GGA-PBE run on anti-K2NiF4-type K4OBr2 finished: formation energy from the elements = -1.46 eV/atom
r²SCAN run on Cs2GeF6 (P-3m1) finished: formation energy from the elements = -3.01 eV/atom
revPBE run on tetragonal cesium superoxide finished: density of states within about 0.2 eV of the Fermi energy = 2.436 states/eV per atom, average electron speed at the Fermi level = 0.689 10⁵ m/s
r²SCAN run on KVO3·H2O (Pnma) finished: self-trapping energy EST for electrons = 1.01 eV, self-trapped electron level depth = 2.15 eV, depth of the small electron polaron state localised on vanadium = 2.15 eV
r2SCAN+U run on NaLaVO4 (P4/nmm) finished: largest atom-resolved magnetic moment = 0.69 Bohr magnetons, spontaneous magnetization = 0.00 T, magnetic energy difference ΔE = E_other − EFM (lowest-energy other order) = -54 meV per magnetic atom
a learned potential, which relaxed it where DFT didn't run on CaY5Cu2Zn2 (P4/mmm) finished: MLIP-relaxed volume = 24.54 Å3/atom, formation energy of the structure optimised solely with a machine-learnt potential = -0.206 eV/atom, energy above hull after MLIP-only relaxation = 44 meV atom⁻¹
r²SCAN run on CsRh2PbBi (P4/nmm) finished: formation energy from the elements = -0.24 eV/atom
GGA-PBEsol run on NbPd2 (Immm) finished: density of states within about 0.2 eV of the Fermi energy = 0.610 states/eV per atom, average electron speed at the Fermi level = 5.613 10⁵ m/s, Hill-averaged shear modulus GH = 88.43 GPa, polycrystalline Young's modulus (Hill) = 234.3 GPa, ν (Hill average) = 0.325, polycrystalline longitudinal sound velocity = 5.538 km s⁻¹
r²SCAN run on DyTiO3Cl (C2/m) finished: calculated density = 5.47 g/cc, energy above the convex hull of competing phases = -23 meV atom⁻¹
r²SCAN run on BaAuGe2Si (I4mm) finished: net magnetization = 0.00 μ_B/atom
r²SCAN run on enargite Cu3AsS4 finished: calculated density = 4.52 g/cc, E_coh = 3.58 eV/atom [measured: density 4.45 g/cm³ (enargite, natural mineral)]
PBE+U run on LiMgVF7 (C222_1) finished: theoretical energy gap = 1.50 eV
LDA run on B2 MgAg, +1.5% equibiaxial strain in (001) (remark: doubtful: the k-mesh, or the interpolation on it, may be too coarse) finished: lowest Γ-point phonon frequency excluding acoustic modes (imaginary reported as negative) = 215.0 cm⁻¹
rVV10 run on PbGeSe3 (P3m1) finished: lowest Γ-point phonon frequency excluding acoustic modes (imaginary reported as negative) = 29.81 cm⁻¹
r2SCAN+U run on Fe2As2O7 (C2) finished: largest atom-resolved magnetic moment = 3.51 Bohr magnetons, spontaneous magnetization = 0.00 T, magnetic energy difference ΔE = E_other − EFM (lowest-energy other order) = -9 meV per magnetic atom
HSE06@PBE run on ordered In0.5Al0.5N (R-3m) finished: theoretical minimum direct band gap = 3.518 eV [measured: In0.5Al0.5N (alloy, wurtzite, P63mc): optical gap 2.56 eV (film, sputtered on sapphire, degenerate n-type 10^20-10^21 cm-3, Burstein-Moss shifted)]
LDA run on ordered WS0.5Se1.5 (C2/m) finished: theoretical energy gap = 0.88 eV
PET-OMAD-S (machine-learned potential) run on CaCN2 (R-3m), at 5 GPa finished: V/N = 13.4 Å3/atom [measured: CaCN2 (R-3m) at ambient pressure: volume 14.54 Å³/atom (diffraction)]
HSEsol run on RbAgBr3 (I4/mmm), no spin finished: calculated density = 4.80 g/cc
PET-OMAD-S (machine-learned potential) run on AuCu2In (P-3m1) finished: second-order elastic constant C44 = 41.81 GPa, ν (Hill average) = 0.401, polycrystalline longitudinal sound velocity = 3.542 km s⁻¹, aggregate shear-wave velocity VS = 1.442 km s⁻¹, θD^el = 194.1 K
r²SCAN run on vanadium pentoxide (P2_12_12_1) finished: electronic part of the relative permittivity (εel) = 5.10, minimum optical vibrational frequency = 46 cm⁻¹, highest phonon frequency at Γ with the non-analytical term correction = 1058 cm⁻¹, largest principal refractive index = 2.27, maximum principal value of the vanadium Born effective charge tensor = 7.68 e [measured: V2O5 (Pmmn): electronic permittivity 4]
GGA-PBE run on kotulskite (palladium monotelluride) finished: formation energy from the elements = -0.31 eV/atom [measured: formation enthalpy -37.7 kJ/mol, or -0.195 eV/atom (kotulskite, 298.15 K)]
r2SCAN, of the electrons alone, at long wavelengths run on PtP2I2 (P2_1/c) finished: double refraction = 0.225, optical refractive index = 2.758
GGA-PBEsol run on CuAl2-type AgIn2, -0.5% equibiaxial strain in (001) finished: density of states within about 0.2 eV of the Fermi energy = 0.394 states/eV per atom, ħω_p (directional average) = 8.166 eV, basal-plane Drude plasma energy ħω_p = 8.318 eV, intraband plasma energy for polarisation parallel to the c axis = 7.854 eV, ρ0λ averaged over transport directions = 9.272 10⁻¹⁶ Ω m², (ρλ)_ab = 9.025 10⁻¹⁶ Ω m²
PBE+D3(BJ) run on zinc indium sulfide, two-dimensional structure, bilayer, one layer rotated by 180°, S directly above Zn finished: adhesion energy between the two layers = 0.493 J m-2
PBE+D3 run on tetragonal LaOBiS2, two-dimensional structure, 1-layer slab finished: cleavage energy = 0.75 J m-2
r²SCAN run on Ba8PdTe5O24 (R3m) finished: largest atom-resolved magnetic moment = 1.15 Bohr magnetons, spontaneous magnetization = 0.00 T
HSE06 run on LiTl3Cl6 (R-3) finished: theoretical energy gap = 2.68 eV
GGA-PBEsol run on KSnP (P6_3mc) finished: θD^el = 253.1 K
r²SCAN run on La2Si2Te (P-6m2) finished: calculated density = 5.75 g/cc, energy above the convex hull of competing phases = 8 meV atom⁻¹, E_coh = 5.10 eV/atom, electronic DOS g(EF) = 0.38 per eV per atom
GGA-PBEsol run on TiMoC (P3m1) finished: formation energy from the elements = -0.52 eV/atom
a learned potential, harmonic, on a structure that the potential relaxed and DFT didn't run on LiBaSb (P6_3/mmc), element: Sb finished: lowest zone-center optical phonon frequency (MLIP, imaginary shown as negative) = 68 cm⁻¹, ML-potential frequency of the top Gamma-point phonon excluding the LO shift = 336 cm⁻¹, lowest phonon frequency at cell-doubling wavevectors from a machine-learning potential (negative if imaginary) = 34 cm⁻¹, MLIP minimum phonon frequency ω_min (negative if imaginary, otherwise 0) = 0 cm⁻¹, phonon ω_max (MLIP) = 351 cm⁻¹, ⟨ωph⟩ (ML potential) = 154 cm⁻¹